Calculated properties

- Hf2V3Ru (P63/mmc): r2SCAN average volume per atom 16.1 Å3/atom
- L12 PdCu3 (Pm-3m), -0.8% biaxial strain in the (001) plane: CHGNet 0.3.0 (machine-learned potential) E(ε) − E(0) 0.418 meV per atom, average in-plane stress (tensile positive) -0.672 GPa
- β-FeSe (P4/nmm), no spin: r2SCAN average volume per atom 19.1 Å3/atom; vs experiment: FeSe (P4/nmm): volume 19.68 Å³/atom (293 K, diffraction)
- CsFe4O8Rb (R3): r2SCAN density 4.25 g/cm^3, atomization energy per atom 4.64 eV/atom, N(E_F) 0.18 per eV per atom
- Cd3ZnS4 (P-4m2): PBEsol computed bandgap 1.16 eV
- Sn5Si3 (P-43m): PET-OMAD-S (machine-learned potential) average volume per atom 28.7 Å3/atom
- PuF3 (P63/mmc): r2SCAN (remark: the magnetic order is undecided) maximum atomic magnetic moment μ_max 4.47 Bohr magnetons, magnetic polarization J 1.12 T, magnetic energy difference ΔE = E_other − E_FM (lowest-energy other order) 0.0 meV per magnetic atom
- Hf2Pd (I4/mmm), -0.5% biaxial strain in the (001) plane: SevenNet-0 (machine-learned potential) lowest Γ-point phonon frequency excluding acoustic modes (imaginary reported as negative) 85.45 cm^-1
- Ge3C (P-4m2): GFN1-xTB (tight binding) lowest Γ-point phonon frequency excluding acoustic modes (imaginary reported as negative) 77.81 cm^-1
- AsGaPTl (R3m): LDA (remark: without LO-TO splitting) highest optical phonon frequency at Γ 347 cm^-1
- Al4As3P (I-42m): PET-OMAD-S (machine-learned potential) lowest Γ-point phonon frequency excluding acoustic modes (imaginary reported as negative) 94.12 cm^-1, average lattice thermal conductivity at 300 K 40.52 W m-1 K-1, κ_L (⊥ c, 300 K) 41.79 W m-1 K-1, c-axis lattice thermal conductivity at 300 K 37.98 W m-1 K-1, isotopically pure lattice thermal conductivity κ_pure at 300 K, averaged over x, y and z 40.52 W m-1 K-1
- H4NiRb2 (I4/mmm): r2SCAN net magnetization 0.00 Bohr magnetons per atom
- CrCuF6 (R-3), start: r²SCAN: spin-polarised G0W0 from r²SCAN energy of the lowest unoccupied d state above the CBM (G0W0 from r2SCAN) 0.00 eV
- O6PtRh2Sr (Cmcm), temperature: 300: Boltzmann equation in PET-MAD, on a structure that the potential relaxed and DFT didn't directionally averaged lattice contribution to the thermal conductivity at 300 K (MLFF + BTE) 20.26 W m-1 K-1, maximum directional lattice thermal conductivity κ_lat at T = 300 K (BTE with MLIP force constants) 28.83 W m-1 K-1, lattice contribution to the thermal conductivity at 300 K, minimized over direction (Boltzmann equation, ML interatomic potential) 4.97 W m-1 K-1, κ_L,max/κ_L,min at 300 K (MLIP, BTE) 5.81, κ_L,avg (300 K, isotopically pure, BTE, MLIP) 20.37 W m-1 K-1, average fractional linewidth Γ/ω at T = 300 K from the phonon BTE with an ML potential 0.6 %
- GeSi (P-6m2), +3.6% biaxial strain in the (0001) plane: LDA E(ε) − E(0) 33.19 meV per atom, average in-plane stress (tensile positive) 6.679 GPa
- Ni2O7Yb2 (Fd-3m): r²SCAN+U (remark: the magnetic order is undecided) net magnetization 0.18 Bohr magnetons per atom
- BaMn4P4Ra (P4/mmm): r2SCAN density 5.39 g/cm^3, E_hull (compound itself excluded from the hull) 0 meV per atom, atomization energy per atom 4.02 eV/atom
- La3O6Y (P3m1): r2SCAN net magnetization 0.00 Bohr magnetons per atom
- ZnHgS2 (P-4m2): PBE enthalpy of mixing ΔH_mix from the F-43m end members ZnS and HgS 20.51 meV per atom
- HSnTi3 (Pm-3m): r²SCAN+rVV10 density 6.10 g/cm^3, E_hull (compound itself excluded from the hull) -20 meV per atom, atomization energy per atom 4.58 eV/atom, N(E_F) 0.93 per eV per atom
- magnesium metasilicate (Pbcn): r2SCAN average volume per atom 10.7 Å3/atom; vs experiment: volume 11.19 Å³/atom (diffraction)
- CV2Zn MAX phase: r2SCAN density 6.31 g/cm^3, E_hull (compound itself excluded from the hull) 2 meV per atom, atomization energy per atom 5.04 eV/atom, N(E_F) 0.42 per eV per atom
- clinopyroxene MgGeO3 (C2/c): r²SCAN, averaged at 300 K average effective mass of holes 2.19 m_e
- lithium aluminum nitride (I-42d): the Bethe-Salpeter equation (on r²SCAN's bands) S_1 exciton binding energy (BSE) 0.251 eV
- indium(II) telluride (Fm-3m), -1% biaxial strain in the (111) plane: vdW-DF-C09 (remark: doubtful) E(ε) − E(0) 1.088 meV per atom
- luzonite-type Ga3InP4: GFN1-xTB (tight binding) average volume per atom 23.1 Å3/atom
- Li2LuO4Sc (P21/m): r2SCAN r2SCAN high-frequency relative permittivity 3.75
- tetragonal caesium azide: HSE06 computed bandgap 5.49 eV
- Ga2AlAs3 (I-4m2): GLLB-SC harmonic mean of the directional hole effective masses 0.170 m_e
- Ir3Y5 (P63/mcm): r2SCAN ΔE_f -0.78 eV/atom
- N2SZr2 (P-3m1), -1.5% biaxial strain in the (0001) plane: PBEsol compression modulus 186 GPa
- GaInLi2 (F-43m): PBEsol phonon-limited electrical resistivity at 300 K in the lowest-resistivity direction 41.53 μΩ·cm, resistivity anisotropy ρ_max/ρ_min 1.00, electron-phonon resistivity at 77 K in the Ziman approximation 8.42 μΩ·cm, temperature coefficient of the phonon-limited resistivity at 300 K 0.35 % per K, Drude transport lifetime τ_tr at T = 300 K 11.1 fs, Drude plasma frequency ω_p from PBEsol 3.26 eV